| crystal | space group | method | remark | net magnetization [μB per atom] | experiment |
|---|---|---|---|---|---|
| rhombohedral KLi$_2$MnF$_6$ | R$\bar{3}$ | r2SCAN+U | the magnetic order is undecided | 0.40 | - |
| tetragonal GaAsCl$_8$ | P$\bar{4}$ | r2SCAN+D4 | - | 0.00 | - |
| La2NiScO6 | C2/m | r2SCAN+U | - | 0.00 | - |
| MgAl2Ge3 | P2/m | DFT-PBEsol | - | 0.00 | - |
| rhombohedral Li$_5$TlO$_3$ | R3m | r2SCANh | - | 0.00 | - |
| hexagonal NdZnGa | P6$_3$mc | DFT-PBEsol | 4f moments left out | 0.00 | - |
| monoclinic Ca$_2$ScVO$_6$ | P2$_1$/c | DFT (r2SCAN) | - | 0.00 | - |
| CdI2-type magnesium bromide | P$\bar{3}$m1 | vdW-DF3-opt2 | - | 0.00 | - |
| orthorhombic SrMgSb$_2$ | Imm2 | DFT (r2SCAN) | - | 0.00 | - |
| tetragonal Li$_2$MgSnSe$_4$ | I$\bar{4}$ | HSEsol | - | 0.00 | - |
| Li6O2(O2) | P31 | DFT (r2SCAN) | - | 0.00 | - |
| trigonal bismuth monotelluride | P$\bar{3}$m1 | DFT-PBE | - | 0.00 | - |
| CrZr(BO3)2 | P-1 | r2SCAN+U | - | 0.00 | - |
| orthorhombic bismuth selenoiodide | Pnma | optB86b-vdW | - | 0.00 | - |
| RbCl5 | I4/mmm | r2SCAN+rVV10 | - | 0.00 | - |
| cubic Tc$_3$As$_7$ | Im$\bar{3}$m | DFT (r2SCAN) | - | 0.00 | - |
| hexagonal LuNbNS | P6$_3$mc | DFT-PBE | - | 0.00 | - |
| rhombohedral iron palladium | R$\bar{3}$m | DFT-PBEsol | - | 1.59 | Fe0.5Pd0.5 (alloy, Fm-3m): saturation moment per atom 1.604 μB |
| tetragonal LaRh$_2$Be$_2$ | I4/mmm | DFT-PBE | - | 0.00 | - |
| orthorhombic boron nitride | Immm | r2SCAN+D4 | - | 0.00 | - |
| orthorhombic Sr$_2$YH$_7$ | Immm | rev-vdW-DF2 | - | 0.00 | - |
| tetragonal Co$_5$Pt$_{13}$Sn$_2$ | P4/mmm | DFT-PBE | - | 0.29 | - |
| cubic SrSnO3 | Pm-3m | DFT (r2SCAN) | - | 0.00 | - |
| hexagonal Na$_5$ZnSiP | P$\bar{6}$m2 | LAK | - | 0.00 | - |
| hexagonal YSc$_2$S$_3$ | P6$_3$/mmc | DFT (r2SCAN) | - | 0.00 | - |
| rhombohedral Cs$_3$Bi$_2$F$_9$ | R$\bar{3}$m | r2SCAN+rVV10 | - | 0.00 | - |
| tetragonal La$_3$Th$_4$Sc$_4$ | I4/mmm | DFT-PBEsol | - | 0.00 | - |
| orthorhombic Sr$_2$CaMgSi$_2$ | Pccm | DFT (r2SCAN) | - | 0.00 | - |
| orthorhombic cesium dichlorobromide | Pnma | r2SCAN+rVV10 | - | 0.00 | - |
| monoclinic K$_3$Cu$_3$MnF$_{12}$ | C2/c | DFT (r2SCAN) | - | 0.00 | - |
| monoclinic ordered K$_{0.5}$Na$_{0.5}$NbO$_3$ | Pm | DFT (r2SCAN) | - | 0.00 | - |
| Nb2CS MAX phase | P63/mmc | r2SCAN+rVV10 | - | 0.00 | - |